Computed values

Cr2MoV3 [#123] by r2SCAN meta-GGA -> compression modulus 153 GPa
tantalum monocarbide [#194] by r2SCAN meta-GGA -> compression modulus 331 GPa [lab value: TaC (Fm-3m): bulk modulus 344 GPa (room-temperature experiment of Brown et al. 1966)]
Rb2WSe4 [Pnma] by r²SCAN+rVV10 -> compression modulus 18 GPa
PdFe3Sb4 [#194] by r2SCAN meta-GGA -> compression modulus 75 GPa